Calculations on strontium disilicide (SrSi2) (space group P63/mmc, no. 194) with HISS yield a calculated VBM–CBM gap of 0.00 eV. Experimentally, SrSi2 (P4332) has a band gap of 0.04 eV (polycrystal, electrical transport).
Calculations on Rb3Ag2Cl5 (space group Immm, no. 71) with r2SCAN+rVV10 yield an energy offset between the first and second valence bands of 0.01 eV.
With r2SCAN+rVV10, we obtain for a film of vanadium aluminum carbide (0001) on HoMg(110) a work of separation of 3.15 J m-2, a minimum distance across the interface d_min of 2.74 angstrom and a work function difference (V2AlC minus HoMg) of 1.04 eV.
With r2SCAN, we obtain for MgTi3Ir4 (space group R-3m, no. 166) a slope of ln(magnetic moment) vs. ln(volume) of 2.80 and a bulk modulus under hydrostatic loading of 205 GPa.
With r2SCAN, we obtain for Sc2Mg3Ga6Al9 (space group R-3m, no. 166) a calculated VBM–CBM gap of 0.00 eV.
With HSE06 + SOC, we obtain for Cu3PO4 (space group I-42m) an intrinsic Seebeck coefficient at 900 K of -596 μV K⁻¹.
With r2SCAN+rVV10, we obtain for NaCl-type scandium monoantimonide (remark: without LO-TO splitting) a highest Γ-point phonon frequency of 216 cm⁻¹.
With r2SCAN, we obtain for HfIrAuIn (space group F-43m, no. 216) (in the unit cell of HfIrCuIn) a calculated VBM–CBM gap of 0.00 eV.
With r2SCAN+rVV10 with HSE06 band edges, we obtain for Co on Ga's site in chalcopyrite AgGaSe2 (space group I-42d) (in the growth that favours it most) a defect formation energy at the valence band maximum (q = +2) of 1.05 eV, a defect formation energy at the valence band maximum (q = 0) of 0.64 eV, a defect formation energy at the valence band maximum (q = -1) of 1.13 eV and a defect formation energy at the valence band maximum (q = -2) of 3.35 eV.
With r2SCAN+rVV10, we obtain for C18H24Au2Cl2N8P2 (space group P-1) an electric field gradient Vzz at P of -5.68 ×10²¹ V/m², a quadrupole asymmetry parameter for phosphorus of 0.46, an electric field gradient Vzz at Cl of 15.3 ×10²¹ V/m², a quadrupole asymmetry parameter for chlorine of 0.03, a modulus of the chlorine nuclear quadrupole coupling e²Qq/h of 30.2 MHz and a max. NQR freq. (Cl) of 15.1 MHz.
With r2SCAN+rVV10, we obtain for disilver sulfide (Ag2S) (space group I4132, no. 214) a cell volume per atom of 18.9 Å3/atom. In the lab, Ag2S (P21/c) shows a volume of 17.97 Å³/atom (diffraction).
With r2SCAN, we obtain for ordered Mg0.25Cd0.75Se0.25S0.75 (space group R3m, no. 160) a calculated VBM–CBM gap of 1.91 eV.